DFT results

C12H20CoN2O12 (C2/m), at 1 GPa
functional: optB88-vdW
maximum spin magnetic moment on a single atom: 2.655 μB

Cs1 H3 Sr1 (Pm-3m, cubic), at the lattice parameters of CsCaH3
functional: LAK
mh* (harmonic average over directions): 0.697 m0

C13H15N3S (Cc, monoclinic)
functional: r²SCAN+rVV10 shifted to the HSE06 gap
static index of refraction (electronic only): 1.84
high-frequency dielectric constant: 3.37
index of refraction at 589 nm: 1.90
birefringence in the long-wavelength limit: 0.146
Δn at 589 nm: 0.150
Abbe number Vd: 16

Cs2GeS4 (C2/m)
functional: r²SCAN+rVV10 and r²SCAN
hole Fröhlich parameter αh: 3.84
hole polaron binding energy: 79 meV
effective LO phonon energy ħω_LO: 19 meV

Ca1 Cs1 F7 Zr1 (Cmcm, orthorhombic)
functional: r²SCAN
magnitude of CQ(Ca): 2.28 MHz
frequency of the uppermost Ca NQR line: 0.483 MHz
Vzz(Zr): 2.47 ×10²¹ V/m²
EFG asymmetry (Zr): 0.21
magnitude of CQ(Zr): 10.5 MHz
frequency of the uppermost Zr NQR line: 3.12 MHz

Ba3InSe4Br (I4/mcm), Ba on In's site
functional: r²SCAN+rVV10 with HSE06 band edges
(3+/+) thermodynamic transition level above the valence band edge: 0.47 eV
(3+/+) thermodynamic transition level below the conduction band edge: 2.68 eV
(0/-) thermodynamic transition level above the valence band edge: 1.05 eV
(0/-) thermodynamic transition level below the conduction band edge: 2.10 eV

LaMgAuGa2 (Imm2)
functional: r²SCAN
mean Bader charge on lanthanum atoms: 1.54 e
mean Bader charge on magnesium atoms: 1.52 e
mean Bader charge on gold atoms: -1.74 e
mean Bader charge on gallium atoms: -0.66 e

Cl1 Pa2 Se4 (Ima2, orthorhombic)
functional: r²SCAN+rVV10
average Bader volume of Pa: 20.2 Å^3
average Bader volume of Se: 31.6 Å^3
average Bader volume of Cl: 28.0 Å^3

interface between Cu(001) and BN(0001) (layered boron nitride structure)
functional: r²SCAN+rVV10
vertical distance across the interface: 3.21 angstrom

Ni1 Sb1 Y1 (F-43m, cubic)
functional: r²SCAN
remark: signs depend on the cell's orientation
ionic contribution to the clamped EO tensor element r41: -0.73 pm/V

gillespite-type BaCrSi4O10
functional: HSE
calculated minimum direct band gap: 4.26 eV

Cu1 Hf1 Pd1 Zn1 (F-43m, cubic)
functional: r²SCAN
calculated electronic band gap: 0.0 eV

Mn3VCl8 (R-3m)
functional: r²SCAN+U+rVV10
hole effective mass in the ab plane: 9.4 m0

double perovskite Ba2ScNbO6, at 16 gigapascals
functional: HSE06+BSE
ground-state direct-exciton binding energy: 0.489 eV
refractive index at 589 nm including excitonic effects: 2.329

perovskite EuMnO3
functional: r²SCANh
atomic volume: 11 Å3/atom
observed: volume 11.67 Å³/atom (diffraction)

C1 Si1 Ti3 (Cmcm, orthorhombic)
functional: r²SCAN
magnetization M: 0.0 Bohr magnetons per atom